First-principles data

## Na2Sb2B2O7 (P-3m1)
r2SCAN+rVV10 results
volume: 12 Å3/atom

## Li2NiW2O8 (P-1)
DFT (PBE) results
volume: 11 Å3/atom
lab value: volume 10.34 Å³/atom (diffraction)

## antiperovskite Ca3NBi (Pm-3m)
DFT (PBE) results
volume: 24 Å3/atom
lab value: volume 23.36 Å³/atom (diffraction)

## rock-salt ScN (Fm-3m), at 6 GPa
PET-OMAD-S (machine-learned potential) results
volume: 11 Å3/atom
lab value: ScN (Fm-3m) at ambient pressure: volume 11.46 Å³/atom (diffraction)

## Cs2Pd2Pt (P3m1)
DFT (r2SCAN) results
volume: 41 Å3/atom

## K2CrCl4 (Cmce)
DFT (PBE) results
volume: 28 Å3/atom

## K3Sb (P63/mmc)
DFT (PBEsol) results
volume: 42 Å3/atom
lab value: volume 42.02 Å³/atom (diffraction)

## minrecordite CaZnC2O6
PET-OMat-S (machine-learned potential) results
volume: 11 Å3/atom

## rock-salt RbCl (Fm-3m)
r2SCAN+D4 results
volume: 36 Å3/atom
lab value: volume 35.63 Å³/atom (diffraction)

## YTl (R-3m)
DFT (LDA) results
volume: 25 Å3/atom
lab value: YTl (Pm-3m): volume 26.39 Å³/atom (diffraction)

## Cd2I3 (P-3m1)
r2SCAN+rVV10 results
volume: 36 Å3/atom

## KH4F5 (I41/a)
r2SCAN+rVV10 results
volume: 12 Å3/atom